AgBaSe₃Y [Cmcm, #63], K-on-Ba substitution (KBa) | r2SCAN+rVV10 with HSE06 band edges | trap level Et − Ev (1-/0) 0.03 eV | trap depth Ec − Et (1-/0) 2.04 eV
Ba2La4FeCo [R3m], 1 + 1 superlattice | MACE-MPA-0 (machine-learned potential) | formation energy 0.04 eV/atom
lithium aluminum selenide (LiAlSe₂) [P3̄m1, #164], fixed LiAlS₂ cell | B1WC | theoretical lowest direct bandgap 3.764 eV; vs measured: unstrained LiAlSe2 (Pna21): band gap = 3.6 eV (powder, optical band gap)
F₆PtZn [R3̄, #148], In-on-Zn substitution (InZn), defect formation energy minimized over growth conditions | r2SCAN with HSE06 band edges (remark: further charges may be stable) | formation energy with the Fermi level at midgap 0.33 eV
Al₄IrNi₂Rh [P4/mmm, #123], Fe-on-Ni substitution (FeNi), substituted fraction x = 1/8 | MS1 | near-Fermi-level density of states (DOS, window half-width ≈ 0.4 eV) 0.365 states/eV per atom | spin polarization near the Fermi level 4.56 % | total spin moment per cell 1.022 μB | highest spin magnetic moment among all atomic sites 0.957 μB
ZrGe/4H-SiC(0001̄) stack | r2SCAN with HSE06 band edges (remark: this method failed its lab check) | φBn 1.23 eV | φBp 1.91 eV
Ba₂H₆Mg(101̄0) slab [P3̄m1, #164], outermost layer BaH, subsurface 2 H, from the bulk band edges | DFT-r2SCAN | surface ionization energy 3.25 eV
CuGa₅O₈ [F4̄3m, #216] | DFT-HSE06 (remark: doubtful: it includes the strain energy of another functional's geometry) | formation energy -1.76 eV/atom
half-Heusler LiMgP [F-43m], (110) surface | DFT-r2SCAN | surface ionization energy 4.82 eV
B₆V₂Zr [P6/mmm, #191] | DFT-r2SCAN | bulk resistivity times mean free path along the axis where the product is largest 15.7 ×10⁻¹⁶ Ω m²
AlFeGa₂ [P4₂/m, #84] | DFT-r2SCAN | theoretical band gap 0.63 eV
ScGaN2 [Cm], -1% uniaxial strain along [010] | PET-OMAD-S (machine-learned potential) | lowest ω_opt(Γ) (< 0 if imaginary) 130.5 cm-1